DFT results

r2SCAN+rVV10 gives a (001) slab of AcNbO<sub>4</sub> (I-4) a surface ionization energy of 6.91 eV.
HSE06 gives the Sn<sub>C</sub>-Sn<sub>C</sub> complex in carbon (Fd-3m) (remark: Sn_C–Sn_C(+1) may not be converged) a net spin moment (charge +1) of 1 μB.
r2SCAN predicts that Fe<sub>3</sub>GaIn<sub>2</sub> (P4/mmm) (remark: doubtful: it relaxed to a cell whose proportions differ from the given one's by over 8%) has a lowest optical phonon at the zone centre (negative if imaginary) of 29.18 cm⁻¹.
r2SCAN gives La<sub>2</sub>Au<sub>4</sub>ZnSi<sub>3</sub> (P-4m2) an absorption of a small sphere in water (400 to 700 nm) of 16 μm²/μm³ and an absorption of a small sphere in water (700 to 1350 nm) of 8.1 μm²/μm³.
r2SCAN gives the (311) surface of ZnAl2S4 (Fd-3m) a surface energy of 0.69 J/m².
r2SCAN+rVV10 predicts that PbHfCl<sub>6</sub> (C2/c) has a net moment of 0.00 μB per atom.
PBE0 gives cubic MnZrF6 (Fm-3m) (+1% biaxial strain in the (001) plane, other dimensions held) a lowest optical phonon at the zone centre (negative if imaginary) of 49.79 cm⁻¹.
r2SCAN predicts that Ti<sub>2</sub>NiZn (P4/mmm) has an absorption of a small sphere in water (400 to 700 nm) of 13 μm²/μm³ and an absorption of a small sphere in water (700 to 1350 nm) of 5.7 μm²/μm³.
r2SCAN predicts that Be<sub>2</sub>Si<sub>2</sub>As<sub>3</sub>P (C2) (remark: signs depend on the cell's orientation) has a Pockels coefficient (r32) of 0.48 pm/V and a Pockels coefficient (r22) of -0.03 pm/V.
r2SCAN gives indium bismuthide (P4/nmm) (+0.8% biaxial strain in the (110) plane) a lattice constant a of 4.876 Å, a lattice constant c of 5.352 Å, a density of 8.453 g/cm³, a mean distance to the nearest neighbour of 3.090 Å, a shortest distance from Bi to its first shell of neighbours of 3.090 Å and a longest distance from Bi to its first shell of neighbours of 3.090 Å. In experiments on unstrained InBi (tetragonal P4/nmm), a = 5.01 Å (powder XRD refinement).
r2SCAN predicts that NbAu<sub>2</sub>Zn (P4/mmm) has a calculated band gap of 0.00 eV.
r2SCAN+rVV10 predicts that Th<sub>2</sub>OsTe (R-3m) has a shear modulus of 41 GPa and a Young's modulus of 107 GPa.
r2SCAN gives Mg5In2Sn (Immm) a shear modulus of 23.5 GPa, a Young's modulus of 60.6 GPa, a Poisson ratio of 0.29, a density of 4.33 g/cm³, a hydrostatic bulk modulus of 47.6 GPa and a universal anisotropy index of 0.09.
r2SCAN predicts that CaMgZn (P4/nmm) has a mean Bader charge (Ca) of 1.31 e, a mean Bader charge (Mg) of 1.18 e and a mean Bader charge (Zn) of -2.49 e.
r2SCAN+U gives Cr2P4O13 (P21/c) (at 600 K) a lattice thermal conductivity of 1.9 W/(m K), an isotopically pure lattice thermal conductivity of 1.9 W/(m K), a lattice thermal conductivity in 100 nm grains of 1.7 W/(m K), a lattice thermal diffusivity of 0.64 mm²/s, an isochoric heat capacity of 2.93 MJ/(m³ K) and a heat capacity weighted anharmonic linewidth percent of frequency of 3.9.
r2SCAN predicts that Zr<sub>Hf</sub> (site 2 of 4) in ordered Hf<sub>4.5</sub>Ti<sub>0.5</sub>In (P4/mmm) (1 in 18) has a lattice constant a of 4.413 Å, a lattice constant c of 13.24 Å, a mean distance from the doped site to its 12 nearest neighbours of 3.123 Å and a change in volume per atom of 0.191 %.